2H-CuInO2 (P63/mmc, no. 194); PET-OMAD-S (machine-learned potential); entropy at 298.15 K: 100.60 J/(mol K)
Pb2PoSe (R-3m, no. 166); PBEsol, harmonic; ratio of the lowest phonon gap's upper edge to its lower (1 if there is no gap) by PBEsol: 1; zero-point energy by PBEsol: 12.8 meV per atom; vibrational entropy at 298 K by PBEsol: 217.6 J/(mol K); harmonic heat capacity at 298 K by PBEsol: 98.8 J/(mol K)
ZrTiB4 (P6/mmm); r2SCAN, harmonic; ratio of the lowest phonon gap's upper edge to its lower (1 if there is no gap) by r2SCAN: 1.26; zero-point energy by r2SCAN: 96.4 meV per atom; vibrational entropy at 298 K by r2SCAN: 63.6 J/(mol K)
TiHfCN (P4/mmm, no. 123); PET-OMAD-S (machine-learned potential); lowest optical phonon at the zone centre (negative if imaginary): 219.8 cm⁻¹; mean linear thermal expansion coefficient at 300 K: 7.266 10⁻⁶/K; thermal expansion coefficient across the c axis at 300 K: 7.458 10⁻⁶/K; thermal expansion coefficient along the c axis at 300 K: 6.880 10⁻⁶/K; mean Grüneisen parameter at 300 K: 1.934; heat capacity at constant pressure at 300 K: 74.72 J/(mol K)
LaTiO3 (Imma, no. 74), double counting: following, kelvin: 600; PBEsol+DMFT at 600 K; magnetic ions' share of the states at the poorer edge of the gap by DMFT, taken as 0 if there is no gap or a wide band sets it: 0.0 %; electronic heat capacity coefficient by DMFT: 15.0 mJ/(mol K²)
C15 ZrW2; PBEsol; lowest optical phonon at the zone centre (negative if imaginary): 134.5 cm⁻¹; mean linear thermal expansion coefficient at 300 K: 4.585 10⁻⁶/K; mean Grüneisen parameter at 300 K: 1.429; heat capacity at constant pressure at 300 K: 72.48 J/(mol K); entropy at 298.15 K: 100.74 J/(mol K)
PmErCl6 (P-6, no. 174); PBEsol, quasi-harmonic to first order, at constant pressure; heat capacity at constant pressure at 300 K by PBEsol: 192.8 J/(mol K)
ilmenite-type MgGeO3 (R-3), at 12 GPa; PET-OMAD-S (machine-learned potential); lowest optical phonon at the zone centre (negative if imaginary): 207.2 cm⁻¹; mean linear thermal expansion coefficient at 300 K: 5.822 10⁻⁶/K; mean Grüneisen parameter at 300 K: 1.273; heat capacity at constant pressure at 300 K: 86.30 J/(mol K); entropy at 298.15 K: 65.55 J/(mol K); vs measured: MgGeO3 (R-3) at ambient pressure: linear thermal expansion coefficient = 7.77 10⁻⁶/K (333 K, X-ray powder diffraction); MgGeO3 (phase not stated) at ambient pressure: standard entropy = 70.5 J/(mol K) (298 K)